When B1 ytterbium arsenide is calculated with r2SCAN+rVV10, the spin moment of ytterbium is 0.48 Bohr magnetons. As measured, it has an ordered moment of 0.85 μB (rock salt, for Yb, earlier experiment).